Computed values

Compound; Space group; Case; Theory; Remark; Calculated band gap [eV]; expt.
BaMgF4; Cmc21; -; HSE06 hybrid DFT; -; 9.31; optical gap = 9.5 eV (absorption onset from transmission and excitation spectra)
orthorhombic AlIn2Sb3; #36; -; vdW-DF3-opt1; doubtful: the gap is so narrow that the bands may be crossed or inverted; 0.12; -
tetragonal MgPd4Sn3Sr2; #115; -; r2SCAN meta-GGA; -; 0.00; -
tetragonal CaLa4Te5; #139; -; HSE06 hybrid DFT; -; 0.00; -
hexagonal Se2Zr; #187; -; r2SCAN+D3(BJ); -; 0.26; Se2Zr (P-3m1): band gap = 1.12 eV (single crystal, optical absorption)
tetragonal BiGa4P3; #121; -; DFT-LDA; -; 0.33; -
Y2TaNbO8; Pnc2; at 12 GPa; PBE0@PBE; -; 5.83; -
triclinic S4VY; #2; at a pressure of 1 GPa; rVV10; -; 1.14; -
monoclinic Ca2Na3O6W; #12; -; HSE06 hybrid DFT; -; 1.84; -
triclinic CuGdHg10S8Se4; #1; -; r2SCANh; -; 0.33; -
monoclinic Ge4MoNb; #12; -; HSE06 hybrid DFT; -; 0.00; -
tetragonal CdGe2Tb2; #127; -; r2SCAN meta-GGA; 4f levels left out; 0.00; -
orthorhombic Cl2Cs2F2Ge; #62; -; r2SCAN+rVV10; -; 4.39; -
YAlO3; R32; -; DFT (PBEsol); -; 4.14; -
orthorhombic Ba2S5Sc2; #46; at the lattice parameters of Ba2Lu2S5; B3LYP; -; 2.97; -
monoclinic CdK2S4Si; #5; -; r2SCAN meta-GGA; -; 3.26; -
tetragonal Ru2Si2Yb; #139; -; HSE06 hybrid DFT; -; 0.00; -
tetragonal Ni2Sc2Sn; #127; -; r2SCAN meta-GGA; -; 0.00; -
trigonal AlH6LiRb2; #164; -; DFT (PBEsol); -; 2.37; -
LaNiAl6; P4/mmm; -; r2SCAN meta-GGA; -; 0.00; -
tetragonal CuO6RaSi2; #139; -; HSE06 hybrid DFT; -; 4.27; -
CdPbF6; R-3; +1.5% biaxial strain in the (0001) plane; r2SCAN meta-GGA; -; 3.06; -
Hf2Se4IBr3; P1; -; GW (G0W0 from HSE06); -; 2.69; -
orthorhombic AgS4ScSn; #74; -; HISS+SOC; -; 1.31; -
orthorhombic C8H16Br4S4Sn; #63; -; HSE06 hybrid DFT; -; 2.37; -
triclinic PtS3SeTe; #1; -; HSE06+D3(BJ); doubtful; 0.37; -
Ac2MgMnS5; Cmc21; -; r2SCAN meta-GGA; -; 1.59; -
monoclinic ClLuO3Ti; #12; -; HSE06 hybrid DFT; -; 4.81; -
cubic Rh7Sn6Zr4; #229; -; r2SCAN meta-GGA; -; 0.00; -
trigonal C5Si3Ti2; #156; at the lattice parameters of W2Si3C5; GW (G0W0 from r2SCAN); -; 0.99; -
monoclinic CoGe4PdRu2; #6; -; rMS-RPBEl; -; 0.00; -
tetragonal MnNb2Si2; #127; (100) face, film thickness 6.3 Å; PBEsol+DMFT; not the ground state; 0.00; -